Calculated properties

AgCuMnCl6 (No. 163); hybrid DFT (HSE06); maximum magnitude of the atomic-sphere moment μ(Mn) 4.42 μ_B; maximum magnitude of the atomic-sphere moment μ(Cu) 0.76 μ_B; maximum magnitude of the atomic-sphere moment μ(Ag) 0.12 μ_B; maximum magnitude of the atomic-sphere moment μ(Cl) 0.12 μ_B
Sr2La3CuFe4O15 (No. 166); hybrid DFT (HSE06); maximum magnitude of the atomic-sphere moment μ(Fe) 3.72 μ_B; maximum magnitude of the atomic-sphere moment μ(Cu) 0.96 μ_B; maximum magnitude of the atomic-sphere moment μ(O) 0.10 μ_B
Sr3MnSn2O9 (No. 164); hybrid DFT (HSE06); maximum magnitude of the atomic-sphere moment μ(Mn) 2.62 μ_B
BaAgPb2F8 (No. 2); hybrid DFT (HSE06); maximum magnitude of the atomic-sphere moment μ(Ag) 0.61 μ_B
NiVO3 (No. 2); hybrid DFT (HSE06); maximum magnitude of the atomic-sphere moment μ(Ni) 1.68 μ_B; maximum magnitude of the atomic-sphere moment μ(V) 0.76 μ_B
Ag3UBr2Cl6 (No. 12); hybrid DFT (HSE06); maximum magnitude of the atomic-sphere moment μ(U) 1.08 μ_B
BaSm2CoO5 (No. 71); hybrid DFT (HSE06) (remark: 4f moments left out); maximum magnitude of the atomic-sphere moment μ(Co) 2.48 μ_B
BiCrO4 (P21/c); hybrid DFT (HSE06); maximum magnitude of the atomic-sphere moment μ(Cr) 0.79 μ_B
KMnRhCl6 (No. 149); hybrid DFT (HSE06); maximum magnitude of the atomic-sphere moment μ(Mn) 4.49 μ_B
Cs2SrNiF6 (No. 225); hybrid DFT (HSE06); maximum magnitude of the atomic-sphere moment μ(Ni) 1.77 μ_B
Ca2PbVCl8 (No. 10); hybrid DFT (HSE06); maximum magnitude of the atomic-sphere moment μ(V) 2.53 μ_B
Sc3TiO6 (P-1); hybrid DFT (HSE06); maximum magnitude of the atomic-sphere moment μ(Ti) 0.70 μ_B
MnGaNbO6 (P42nm); hybrid DFT (HSE06); maximum magnitude of the atomic-sphere moment μ(Mn) 2.63 μ_B
CrVO3 (No. 148); hybrid DFT (HSE06); maximum magnitude of the atomic-sphere moment μ(Cr) 2.44 μ_B; maximum magnitude of the atomic-sphere moment μ(V) 1.53 μ_B
Cs2ZnFe3F12 (C2/m); hybrid DFT (HSE06); maximum magnitude of the atomic-sphere moment μ(Fe) 4.10 μ_B; maximum magnitude of the atomic-sphere moment μ(F) 0.12 μ_B
AgHfGe2O7 (C2); hybrid DFT (HSE06); maximum magnitude of the atomic-sphere moment μ(Ag) 0.54 μ_B
Cs2NpB2O7 (No. 15); hybrid DFT (HSE06); maximum magnitude of the atomic-sphere moment μ(Np) 0.85 μ_B
MgGaVO4 (No. 74); hybrid DFT (HSE06); maximum magnitude of the atomic-sphere moment μ(V) 1.51 μ_B
LiTiBr4 (P2/m); hybrid DFT (HSE06); maximum magnitude of the atomic-sphere moment μ(Ti) 0.85 μ_B
Cu3Co3Te2O16 (No. 1); hybrid DFT (HSE06); maximum magnitude of the atomic-sphere moment μ(Cu) 1.06 μ_B; maximum magnitude of the atomic-sphere moment μ(Co) 0.91 μ_B; maximum magnitude of the atomic-sphere moment μ(O) 0.33 μ_B
C7H4CuN4O3 (No. 2); hybrid DFT (HSE06); maximum magnitude of the atomic-sphere moment μ(Cu) 0.79 μ_B
Rb4NiF6 (No. 167); hybrid DFT (HSE06); maximum magnitude of the atomic-sphere moment μ(Ni) 1.76 μ_B
CaRh3O4 (No. 223); hybrid DFT (HSE06); maximum magnitude of the atomic-sphere moment μ(Rh) 0.47 μ_B
Ni(SO4)2 (No. 146); hybrid DFT (HSE06); maximum magnitude of the atomic-sphere moment μ(Ni) 1.82 μ_B; maximum magnitude of the atomic-sphere moment μ(O) 0.44 μ_B
CoV5O12 (P1); hybrid DFT (HSE06); maximum magnitude of the atomic-sphere moment μ(Co) 2.60 μ_B; maximum magnitude of the atomic-sphere moment μ(V) 1.88 μ_B
MoOSeCl7 (P-1); hybrid DFT (HSE06); maximum magnitude of the atomic-sphere moment μ(Mo) 0.37 μ_B
Fr2RbV3F12 (R-3); hybrid DFT (HSE06); maximum magnitude of the atomic-sphere moment μ(V) 1.51 μ_B
Li3Cu2Br6 (R-3m); hybrid DFT (HSE06); maximum magnitude of the atomic-sphere moment μ(Cu) 0.27 μ_B; maximum magnitude of the atomic-sphere moment μ(Br) 0.14 μ_B
InMo4O6 (No. 127); hybrid DFT (HSE06); maximum magnitude of the atomic-sphere moment μ(Mo) 1.09 μ_B
Rb3V2F7 (I4/mmm); hybrid DFT (HSE06); maximum magnitude of the atomic-sphere moment μ(V) 2.27 μ_B
Cu2V2O7 (C2/m); hybrid DFT (HSE06); maximum magnitude of the atomic-sphere moment μ(Cu) 0.75 μ_B [experimental value: Cu2V2O7 (Fdd2): ordered moment = 0.93 μB (for Cu, neutron diffraction)]
RbCrF6 (No. 148); hybrid DFT (HSE06); maximum magnitude of the atomic-sphere moment μ(Cr) 0.86 μ_B